crystal  symmetry  measured  functional  atomic volume [Å³/atom]
perovskite KMgF3  Pm-3m  volume 12.70 Å³/atom (diffraction)  HSE06  12.8